[PBEsol] orthorhombic PbGe3Si (Imm2) (remark: without LO-TO splitting): top zone-centre optical mode = 417 cm^-1
[r²SCAN] monoclinic Y2BiSbTe6 (Pm) (remark: without LO-TO splitting): top zone-centre optical mode = 163 cm^-1
[r²SCAN] orthorhombic ZnAlON (Pca21) (remark: without LO-TO splitting): top zone-centre optical mode = 763 cm^-1
[r2SCAN+rVV10] orthorhombic ordered Hf3Te0.5Se1.5 (Amm2) (remark: without LO-TO splitting): top zone-centre optical mode = 210 cm^-1
[r²SCAN] tetragonal lead dioxide (I41/amd), +3% biaxial strain parallel to (100), zero out-of-plane strain (remark: without LO-TO splitting): top zone-centre optical mode = 599 cm^-1 [observed: unstrained PbO2 (P42/mnm): highest zone-centre phonon 653 cm⁻¹ (Raman)]
[HSE06] tetragonal NbMoPd (P4/nmm), biaxially strained by +2% in the (001) plane (remark: without LO-TO splitting): top zone-centre optical mode = 274 cm^-1
[SevenNet-l3i5 (machine-learned potential)] B2CTe (I-42d) (remark: doubtful: it relaxed to a cell whose proportions differ from the given one's by over 8%; without LO-TO splitting): top zone-centre optical mode = 800 cm^-1
[PET-OMat-S (machine-learned potential)] rhombohedral CdZr2N (R3m) (remark: without LO-TO splitting): top zone-centre optical mode = 508 cm^-1
[PBEsol] rock-salt tantalum carbide, biaxially strained by -1.5% in the (110) plane (remark: without LO-TO splitting): top zone-centre optical mode = 613 cm^-1
[r²SCAN] CdZnSeTe (I212121), at 8 GPa (remark: without LO-TO splitting): top zone-centre optical mode = 249 cm^-1
[r2SCAN+U] triclinic ScZrV2O6 (P1) (remark: without LO-TO splitting): top zone-centre optical mode = 653 cm^-1
[r²SCAN] monoclinic MnVS3 (P21/m) (remark: without LO-TO splitting): top zone-centre optical mode = 394 cm^-1